Computed values

Experimentally, YVO4 (I41/amd) has a band gap of 3.8 eV (zircon, single crystal, optical absorption and reflectance). r²SCANh predicts that YVO4 (I41/amd) has a calculated E_gap of 4.26 eV. Experiment gives MgGeP2 (sphalerite, F-43m) a band gap of 2.0 eV. HSE06 gives MgGeP2 (I-42d) a calculated E_gap of 2.07 eV. r²SCAN+D3(BJ) predicts that ordered Sn0.5Ge0.25Si0.25 (Fmm2, No. 42) ((100) biaxial strain, ε = -1.5%) has a calculated E_gap of 0.00 eV. HSE06 gives C9H21Cl2N3OPt (P-1, No. 2) a calculated E_gap of 4.31 eV. r²SCAN+SOC predicts that HgLaSiZn2 (I4mm, No. 107) has a calculated E_gap of 0.00 eV. r2SCAN gives LaN4ScSr3 (P21/c, No. 14) a calculated E_gap of 1.19 eV. Experiment gives CuGeO3 (orthorhombic chain germanate, Pmma) a band gap of 3.5 eV (optical absorption). r²SCANh gives CuGeO3 (copper germanate) (Pnma, No. 62) a calculated E_gap of 3.09 eV. r2SCAN gives GaIrNb (P-6m2, No. 187) a calculated E_gap of 0.00 eV. r2SCAN gives TaNbBiO7F (Amm2) (remark: doubtful) a calculated E_gap of 0.22 eV. Experiment gives unstrained InS (β, orthorhombic, Pnnm) a band gap of 2.07 eV (indirect). B1WC gives InS (R-3m) (-1% biaxial strain in the (0001) plane) a calculated E_gap of 1.80 eV. r2SCAN predicts that Ni2AuIn (Fm-3m) has a calculated E_gap of 0.00 eV. HSE06 predicts that CsFeO2 (Cc, No. 9) has a calculated E_gap of 4.83 eV. DD-RSH-CAM with spin-orbit coupling predicts that Ag2HgSSe3Si (Cm, No. 8) has a calculated E_gap of 1.36 eV. HSE06+D3 predicts that Ga2TeSe2 (Pmmn) has a calculated E_gap of 0.50 eV. HSE06 predicts that F6LiMoTl (C2, No. 5) has a calculated E_gap of 2.32 eV. HSE06 predicts that Ba2O6PdTi (Fm-3m, No. 225) has a calculated E_gap of 2.09 eV. r²SCAN+U gives Ce4CmO9 (Imm2) a calculated E_gap of 0.00 eV. OFR2 gives B2Ir2Pb (I4/mmm, No. 139) a calculated E_gap of 0.00 eV. HSE06 predicts that Li5Pt2H9 (I4/mcm) has a calculated E_gap of 0.74 eV. evGW0 gives AlCKS6Si3 (R3m, No. 160) a calculated E_gap of 3.61 eV. HSE06 gives AgCu3I4 (Pmn21, No. 31) a calculated E_gap of 2.53 eV. r2SCAN gives Ca3LaNP2 (Immm, No. 71) a calculated E_gap of 0.90 eV. optB88-vdW gives IrSb3 (iridium triantimonide) (Im-3, No. 204) a calculated E_gap of 0.00 eV. HSE06+D3(BJ) gives HfS4Sn (C2/m, No. 12) a calculated E_gap of 0.91 eV. HSE06 gives Sr2LaPaAs4 (P2/m) a calculated E_gap of 0.67 eV. HSE06 gives Al2Ge3La2 (C2/m, No. 12) a calculated E_gap of 0.00 eV. PBEsol gives AsGaNSb (Pmn21, No. 31) a calculated E_gap of 0.00 eV. HSE06 predicts that Na2BiInSe4 (P2/m) has a calculated E_gap of 1.28 eV. GW (G0W0 from r²SCAN) predicts that HgTl2Cl2 (I4/mmm) has a calculated E_gap of 3.82 eV. r2SCAN predicts that C2CaCo2 (I4/mmm, No. 139) has a calculated E_gap of 0.00 eV. r2SCAN gives Al8YZr3 (P3m1, No. 156) a calculated E_gap of 0.00 eV. HSE06 predicts that GeNa2S3 (Cmc21, No. 36) has a calculated E_gap of 3.57 eV.